Formula & Symmetry & System & Theory & Remark & Result & lab value \\
\hline
Cs$_3$AlO$_3$ & P2$_1$/c & gap: G0W0, wavelength: 589, thickness: 500 & G0W0@r²SCAN & - & theoretical E$_g$ (G0W0, target gap for shifting the spectrum) 4.89 eV & - \\
Cu$_4$CrF$_{15}$ & C2/c & - & r²SCAN+U & - & net spin moment 0.00 Bohr magnetons per atom & - \\
MgZrF6 & Fm-3m & - & DFT-PBEsol & - & volume per atom 15.9 Å³/atom & - \\
Hg$_3$Sb$_2$F$_{12}$ & C2 & - & r²SCAN+D4 & - & heat of formation -2.09 eV atom⁻¹ & - \\
face-centered cubic zirconium & - & - & DFT-PBE & - & volume per atom 23.2 Å³/atom & Zr (Im-3m): volume 23.72 Å³/atom (diffraction) \\
SmErCl$_6$ & P-6 & - & DFT (r2SCAN) & 4f levels left out & theoretical band gap 4.57 eV & - \\
MnF & R-3m & - & hybrid DFT (HSE06) & - & theoretical band gap 1.77 eV & - \\
Zr$_3$C$_2$Bi$_2$ & R-3m & - & r²SCAN+rVV10, from the optical spectrum & - & Drude plasma frequency 4.65 eV & - \\